DFT results

r²SCAN gives hexagonal KAs4O6(N3) (No. 191) a phonon entropy at 50 K of 45 J/(mol K), a phonon entropy at 100 K of 122 J/(mol K), a phonon entropy at 200 K of 246 J/(mol K), a phonon entropy at 298 K of 342 J/(mol K), a phonon entropy at 600 K of 545 J/(mol K) and a phonon entropy at 1000 K of 710 J/(mol K).
r²SCAN predicts that tetragonal Ag2Zn3 (No. 139) has an energy above the convex hull of 26 meV/atom, an E_coh per atom of 2.05 eV/atom, an electronic density of states at the Fermi level N(EF) of 0.21 per eV per atom, an unrenormalized Sommerfeld coefficient γ0 of 2.45 mJ/(mol K²) and a crystal density of 8.97 g/cc.
r²SCAN predicts that tetragonal VIr3Ga2 (No. 123) has an energy above the convex hull of 46 meV/atom, an E_coh per atom of 5.79 eV/atom, an electronic density of states at the Fermi level N(EF) of 0.39 per eV per atom, an unrenormalized Sommerfeld coefficient γ0 of 5.46 mJ/(mol K²), a crystal density of 15.35 g/cc and a formation energy E_f calculated with spin–orbit coupling (SOC) of -0.476 eV/atom.
PBEsol+DMFT gives tetragonal Ti2HfBi (No. 123) a Sommerfeld parameter γ of 11.976 mJ/(mol K²).
r2SCAN+rVV10 predicts that monoclinic K2MgUTe4 (No. 10) has an energy above the convex hull of 18 meV/atom, an E_coh per atom of 3.62 eV/atom, an electronic density of states at the Fermi level N(EF) of 0.28 per eV per atom, an unrenormalized Sommerfeld coefficient γ0 of 5.28 mJ/(mol K²), a crystal density of 5.16 g/cc and a formation energy E_f calculated with spin–orbit coupling (SOC) of -1.158 eV/atom.
r²SCAN predicts that tetragonal CrSiSe2F (No. 123) has an energy above the convex hull of 692 meV/atom, an E_coh per atom of 3.47 eV/atom, an electronic density of states at the Fermi level N(EF) of 0.47 per eV per atom, an unrenormalized Sommerfeld coefficient γ0 of 5.50 mJ/(mol K²) and a crystal density of 4.85 g/cc.
PBEsol+DMFT predicts that cubic ordered Hf0.5Zr0.5Mn2 (No. 216) (-0.5% [110] uniaxial strain) has a Sommerfeld parameter γ of 26.676 mJ/(mol K²).
r2SCAN, harmonic, at constant volume gives Sc2AlSi2 (P4/mbm) a harmonic phonon specific heat Cph at 298 K using the r2SCAN functional of 109.0 J/(mol K).
r²SCAN predicts that PdAgZn2 (P2/m) has an energy above the convex hull of 36 meV/atom, an E_coh per atom of 2.78 eV/atom, an electronic density of states at the Fermi level N(EF) of 0.29 per eV per atom, an unrenormalized Sommerfeld coefficient γ0 of 2.72 mJ/(mol K²) and a crystal density of 9.73 g/cc.
r²SCAN predicts that AgCuCdSiS4 (I-4) has a phonon entropy at 50 K of 42.4 J/(mol K), a phonon entropy at 100 K of 99.2 J/(mol K), a phonon entropy at 200 K of 192.0 J/(mol K), a phonon entropy at 298 K of 259.2 J/(mol K), a phonon entropy at 600 K of 389.6 J/(mol K) and a phonon entropy at 1000 K of 489.6 J/(mol K).
PBEsol+DMFT gives rhombohedral Co3Si2 (No. 166) a Sommerfeld parameter γ of 22.555 mJ/(mol K²).
r²SCAN gives paulmooreite (Pb2As2O5) a CV at 50 K of 61.2 J/(mol K), a CV at 100 K of 106.2 J/(mol K), a CV at 200 K of 157.5 J/(mol K), a CV at 298 K of 183.6 J/(mol K), a CV at 600 K of 211.5 J/(mol K) and a CV at 1000 K of 219.6 J/(mol K).
r2SCAN+DMFT at 600 K with a fixed double counting predicts that hexagonal Ti6Fe7Zn5 (No. 194) has a relative DMFT spectral weight of the magnetic ions at the poorer gap edge (taken as 0 for no gap or a gap set by a wide band) of 0.00 % and an electronic heat capacity coefficient by DMFT of 130 mJ/(mol K²).
PBEsol+DMFT gives the (110) facet of tetragonal CoPtCu (No. 107) (11.3-Å-thick slab) a Sommerfeld parameter γ of 64.62 mJ/(mol K²).
a learned potential, harmonic, on a structure that the potential relaxed and DFT didn't predicts that BaPr3Cu4 (Pmmm) (element: Ba) has an upper edge divided by lower edge of the lowest-frequency gap in the phonon spectrum computed with a machine-learning force field (1 without a gap) of 1.07, a zero-point vibrational energy (ZPVE) from a machine-learning interatomic potential of 19.2 meV/atom, a MLIP vibrational entropy S_vib at 298 K of 365.6 J/(mol K), a Ba phonon band center (MLIP) of 58 cm^-1 and a one-dimensional root-mean-square displacement of barium at 298 K (MLIP) of 0.159 Å.
r2SCAN+rVV10 gives monoclinic ordered MnTe0.5Se1.5 (No. 6) an energy above the convex hull of 42 meV/atom, an E_coh per atom of 3.53 eV/atom, an electronic density of states at the Fermi level N(EF) of 0.34 per eV per atom, an unrenormalized Sommerfeld coefficient γ0 of 2.40 mJ/(mol K²), a crystal density of 5.92 g/cc and a formation energy E_f calculated with spin–orbit coupling (SOC) of -0.613 eV/atom.
r2SCAN+rVV10 gives amorphous Si84B16 oxynitride with 52% N (remark: a learned potential made the glass) a vibrational entropy at 300 K of 1.35 k_B per atom and an E_ZPE of 112 meV/atom.
r²SCAN predicts that hexagonal CoB (No. 194) has a min. optical phonon freq. at Γ (imag. as negative) of 277.9 cm^-1, an average linear CTE at 300 K of 6.592 10⁻⁶/K, a heat-capacity-weighted average of the mode Grüneisen parameters at 300 K of 1.599, a CP(T = 300 K) of 36.26 J/(mol K) and a S(298.15 K) of 29.88 J/(mol K). As measured, CoB (B27, Pnma) has a heat capacity of 34.6 J/(mol K) (298 K). As measured, CoB (Pnma) has a standard entropy of 30.6 J/(mol K) (298 K).
r²SCAN gives rhombohedral Pt2AgAu (No. 166) an energy above the convex hull of 20 meV/atom, an E_coh per atom of 4.44 eV/atom, an electronic density of states at the Fermi level N(EF) of 0.42 per eV per atom, an unrenormalized Sommerfeld coefficient γ0 of 3.92 mJ/(mol K²), a crystal density of 17.84 g/cc and a formation energy E_f calculated with spin–orbit coupling (SOC) of -0.022 eV/atom.
r²SCAN gives Ca2Ag2Au3 (C2/m) an energy above the convex hull of 36 meV/atom, an E_coh per atom of 3.43 eV/atom, an electronic density of states at the Fermi level N(EF) of 0.29 per eV per atom, an unrenormalized Sommerfeld coefficient γ0 of 4.76 mJ/(mol K²), a crystal density of 9.74 g/cc and a formation energy E_f calculated with spin–orbit coupling (SOC) of -0.545 eV/atom.
r²SCAN gives monoclinic BaCO3 a min. optical phonon freq. at Γ (imag. as negative) of 62.28 cm^-1, an average linear CTE at 300 K of 14.76 10⁻⁶/K, a heat-capacity-weighted average of the mode Grüneisen parameters at 300 K of 0.996, a CP(T = 300 K) of 84.30 J/(mol K) and a S(298.15 K) of 113.75 J/(mol K). Experimentally, BaCO3 (Pnma) has a linear thermal expansion coefficient of 23.2 10⁻⁶/K (powder, 298 to 1067 K, synchrotron X-ray diffraction) and a heat capacity of 85.35 J/(mol K) (298 K). Experimentally, BaCO3 (orthorhombic, Pnma) has a standard entropy of 112 J/(mol K).
PBEsol+DMFT predicts that orthorhombic TiBr2Cl (No. 38) (+1% (100) biaxial strain, out-of-plane dimension fixed) has a Sommerfeld parameter γ of 15.712 mJ/(mol K²).
PET-MAD, harmonic, at constant volume, on a structure that the potential relaxed and DFT didn't predicts that orthorhombic ScRu3Ge (No. 62) has a lattice specific heat Cv at 298 K (harmonic phonons, ML potential) of 116.5 J/(mol K).
PBEsol+DMFT predicts that the (0001) facet of hexagonal Co (No. 191) (8.8-Å-thick slab) has a Sommerfeld parameter γ of 19.33 mJ/(mol K²).
r2SCAN+rVV10 gives monoclinic C6H6CuN2O4 (No. 15) a CV at 50 K of 44 J/(mol K), a CV at 100 K of 104 J/(mol K), a CV at 200 K of 167 J/(mol K), a CV at 298 K of 211 J/(mol K), a CV at 600 K of 315 J/(mol K) and a CV at 1000 K of 384 J/(mol K).
r²SCAN predicts that Ti5Pt3O (P63/mcm) has an energy above the convex hull of 0.0 meV/atom, an E_coh per atom of 6.19 eV/atom, an electronic density of states at the Fermi level N(EF) of 0.84 per eV per atom, an unrenormalized Sommerfeld coefficient γ0 of 17.82 mJ/(mol K²), a crystal density of 10.77 g/cc and a formation energy E_f calculated with spin–orbit coupling (SOC) of -1.386 eV/atom.
PBEsol+DMFT gives monoclinic MnRu5 (No. 10) a Sommerfeld parameter γ of 37.242 mJ/(mol K²).
PBEsol+DMFT gives hexagonal CrN (No. 187) (constrained to the MoN lattice) a Sommerfeld parameter γ of 11.602 mJ/(mol K²).
r²SCAN predicts that orthorhombic Sc5Pd4Si6 (No. 71) has a specific heat capacity at 300 K of 0.419 kJ/(kg K) and an electronic specific heat Cel of 3 J/(mol K).
r²SCAN gives monoclinic FePd2Cu2 (No. 12) an energy above the convex hull of 53 meV/atom, an E_coh per atom of 4.22 eV/atom, an electronic density of states at the Fermi level N(EF) of 0.42 per eV per atom, an unrenormalized Sommerfeld coefficient γ0 of 5.00 mJ/(mol K²) and a crystal density of 10.01 g/cc.
PBEsol+DMFT gives orthorhombic Li2RuO3 (No. 71) a Sommerfeld parameter γ of 26.700 mJ/(mol K²).
r2SCAN+rVV10 gives tetragonal Sr2AgAu3Bi4 (No. 115) an energy above the convex hull of 76 meV/atom, an E_coh per atom of 3.31 eV/atom, an electronic density of states at the Fermi level N(EF) of 0.28 per eV per atom, an unrenormalized Sommerfeld coefficient γ0 of 6.5 mJ/(mol K²), a crystal density of 10.28 g/cc and a formation energy E_f calculated with spin–orbit coupling (SOC) of -0.411 eV/atom.